DFT results

c-boron arsenide was studied in DFT (LDA), where its theoretical band gap equals 1.10 eV. In the lab, it shows a band gap of 1.82 eV (cubic (zinc blende), single crystal, 300 K, UV-visible absorption).

AuScO2 (#194) was studied in DFT-HSE06, where its atomic volume equals 13.8 Å^3/atom.

a ReRh2Ir2(0001) slab (#156) was studied in RPBE, where its RPBE adsorption energy of N equals -0.05 eV, its RPBE adsorption energy of O equals 0.67 eV and its nitrogen adsorption energy minus oxygen adsorption energy calculated with the RPBE functional equals -0.73 eV.

GaAl2PAs2 (#156) was studied in DFT-PBEsol (remark: without LO-TO splitting), where its maximum zone-center phonon frequency (no LO-TO splitting) equals 420 cm^-1.

TiMoN2 (P63/mmc) was studied in BLYP, where its DOS near E_F (about ±0.2 eV) equals 0.667 states/eV per atom.

Within DFT-PBEsol, an ordered Zn0.5Cd0.5O(110) slab (#123) (t_film = 4.5 Å) is found to have an electron work function of 4.74 eV.

Within r2SCAN+rVV10, Nb3TeBr7 (P3m1) is found to have a theoretical band gap of 0.87 eV.

Within r2SCAN with independent particles and G0W0's gap, where absorption reaches 1 per μm, BaAlSnH (P3m1) (remark: by direct transitions alone, 0.51 eV above the indirect gap) is found to have an optical absorption edge taken at α = 1 μm⁻¹ of 1.70 eV.

Within r2SCAN+rVV10, BaLu2S4 (#63) is found to have an atomic volume of 24.3 Å^3/atom. As measured, BaLu2S4 (Pnma) has a volume of 24.44 Å³/atom (293 K, diffraction).

Within DFT-HSE06, LuYCl6 (#9) is found to have a theoretical smallest direct band-gap energy E_g,dir of 6.26 eV.

Cs3Nb2Cl15 (#2) was studied in r2SCAN+rVV10, where its ΔH_f equals -1.73 eV/atom.

B1 magnesium sulfide (biaxially strained by +2% in the (001) plane) was studied in HSE06@PBE, where its theoretical direct gap E_g,dir equals 4.668 eV.

KCa3(CO3)2F3 (#150) was studied in DFT-r2SCAN, where its theoretical band gap equals 5.79 eV.

HfNiSi (F-43m) was studied in DFT (LDA) (remark: without LO-TO splitting), where its maximum zone-center phonon frequency (no LO-TO splitting) equals 316 cm^-1.

NbSiC2 (#115) was studied in DFT-PBEsol, where its ΔH_f equals 0.24 eV/atom.

Within DFT-r2SCAN, a Rh3In7(110) slab (#229) is found to have a surface formation energy of 0.90 J m⁻².

Within r2SCAN+rVV10, KCoS2 (#119) is found to have a density of 3.17 g cm⁻³, an atomization energy per atom of 3.79 eV/atom and a density of states at the Fermi energy of 0.654 per eV per atom.

ordered Ga0.75Al0.25 (#139) (at 16 gigapascals) was studied in DFT (LDA), where its theoretical band gap equals 0.00 eV.

Within r2SCAN+D4, gallium selenide (#164) is found to have an electron DOS mass of 0.15 m0, a smallest splitting between the lowest and next conduction bands near the conduction band minimum of 1.26 eV, a m*_e along the lightest axis of 0.14 m0, a m*_e along the heaviest axis of 0.19 m0, an energy separation to the next conduction band at the CBM of 1.36 eV and a DOS effective mass m_d* for holes of 0.72 m0. Experimentally, GaSe (phase not stated) has an electron mass of 1.6 m_e (along c).

Within PET-OMAD-S+D3(BJ) (machine-learned potential), KSnP (#186) is found to have an atomic volume of 27.2 Å^3/atom.

Within r2SCAN+rVV10, Na2TeI2Cl4 (#58) is found to have a ΔH_f of -1.11 eV/atom.

Within r2SCAN+rVV10, CuAl4As3S2 (#119) is found to have a ΔH_f of -0.72 eV/atom.

Within DFT-HSE06, MoAs2Te2 (#156) is found to have a theoretical smallest direct band-gap energy E_g,dir of 1.49 eV, a density of 5.73 g cm⁻³ and an energy relative to competing phases of 2 meV atom⁻¹.

Within DFT-r2SCAN, Rb3YF6 (#139) is found to have an atomic volume of 23.5 Å^3/atom. Experiment gives it a volume of 20.16 Å³/atom (diffraction).

The (10-10) surface of Zr2NbN3 (P-3m1) (8.3 Å film) was studied in DFT-PBEsol, where its mean NN distance equals 2.115 Å, its vertical distance between the film's topmost and bottommost nuclei equals 6.981 Å and its shortest nearest-neighbor distance equals 1.955 Å.

Within r2SCAN+U, CrOF2 (Cc) (remark: the magnetic order is undecided) is found to have a largest atomic magnetic moment of 1.86 μ_B, a volume magnetization μ_0M of 0.54 T and a FM stabilisation energy against the most favourable competing order of 1 meV per magnetic atom.

bismuth arsenide (#160) was studied in vdW-DF-cx, where its density equals 8.61 g cm⁻³ and its density of states at the Fermi energy equals 0.03 per eV per atom.

Within the RPA on the volume (on PBEsol's orbitals), lithium metaborate (#33) is found to have a RPA equilibrium volume of 7.20 Å^3/atom. Experiment gives LiBO2 (P21/c) a volume of 9.26 Å³/atom (diffraction).

CsReF6 (P-1) was studied in DFT-r2SCAN, where its density equals 5.02 g cm⁻³, its energy relative to competing phases equals -59 meV atom⁻¹ and its atomization energy per atom equals 4.35 eV/atom.

Within PBEsol with the coupling to phonons, CaBeSi (#194) is found to have an electronic specific heat coefficient γ of 2.51 mJ/(mol K²).

PbScO(BO3) (Pnma) (no spin) was studied in DFT-r2SCAN, where its density equals 5.70 g cm⁻³ and its atomization energy per atom equals 6.18 eV/atom.

AuCu I was studied in DFT-PBEsol (remark: without LO-TO splitting), where its maximum zone-center phonon frequency (no LO-TO splitting) equals 205 cm^-1.